[DFT (PBEsol)] rhombohedral magnesium nitride chloride (Mg2NCl) (R-3m): formation energy per atom = -1.24 eV per atom
[HSE06 hybrid DFT] orthorhombic CaCdCu4O6 (Pmm2): formation energy per atom = -0.94 eV per atom
[r2SCAN meta-GGA] rhombohedral Nb2V3Mo2 (R-3m): formation energy per atom = -0.04 eV per atom
[HSE06+D3] rhombohedral GaAlSb2 (R3m): formation energy per atom = -0.18 eV per atom
[r2SCAN+rVV10] tetragonal rhenium nitride tetrachloride (ReNCl4) (I4): formation energy per atom = -0.65 eV per atom
[DFT-LDA] C40 titanium disilicide (remark: doubtful: it includes the strain energy of another functional's geometry): formation energy per atom = -0.64 eV per atom; vs measured: TiSi2 (Fddd): formation enthalpy -170 kJ/mol (by high-temperature calorimetry)
[r2SCAN meta-GGA] monoclinic Fe4ZnGe (C2/m): formation energy per atom = -0.02 eV per atom
[r2SCAN meta-GGA] triclinic MgSc2WO4N2 (P1): formation energy per atom = -2.56 eV per atom
[SevenNet-0 (machine-learned potential)] orthorhombic Pb2MgZnS4 (Pmmm): formation energy per atom = -0.57 eV per atom
[DFT (PBEsol)] trigonal MgYCuAsP (P3m1), 2 + 2 superlattice: formation energy per atom = -0.88 eV per atom
[r2SCAN meta-GGA] tetragonal IrPdZnAl (P4mm): formation energy per atom = -0.74 eV per atom
[DFT (PBEsol)] tetragonal silver aluminum selenide (AgAlSe2) (P42/m): formation energy per atom = -0.50 eV per atom
[r2SCAN meta-GGA] tetragonal Rb3SiF7 (P4/mbm): formation energy per atom = -3.33 eV per atom
[r2SCAN meta-GGA] rhombohedral Au2PdSn4 (R-3m): formation energy per atom = -0.19 eV per atom
[r2SCAN+rVV10] stibnite-type bismuth sulfide: formation energy per atom = -0.45 eV per atom; vs measured: formation enthalpy -143.1 kJ/mol, or -0.2966 eV/atom (298 K, tabulated standard enthalpy of formation)
[r2SCAN meta-GGA] hcp europium (P63/mmc): formation energy per atom = 0.01 eV per atom
[r2SCAN meta-GGA] Au7In3 (P-3c1): formation energy per atom = -0.17 eV per atom
[r2SCAN+rVV10] tetragonal Sr2As (I4/mmm): formation energy per atom = -1.06 eV per atom
[MS2] Ti3Se (Pm-3n) (remark: doubtful: it includes the strain energy of another functional's geometry): formation energy per atom = -0.38 eV per atom
[r2SCAN meta-GGA] tetragonal Sc2Ni2Au (P4/mbm): formation energy per atom = -0.58 eV per atom
[r2SCAN+rVV10] beta-tin selenide: formation energy per atom = -0.46 eV per atom; vs measured: formation enthalpy -94.5 kJ/mol (β, 298 K)
[PET-OMat-S (machine-learned potential)] LaZnCd (P63/mmc): formation energy per atom = -0.35 eV per atom
[r2SCAN+U] orthorhombic NiCoIr2O6 (Pmn21): formation energy per atom = -1.07 eV per atom
[optPBE-vdW] Li4CuNBrCl (Imm2): formation energy per atom = -1.15 eV per atom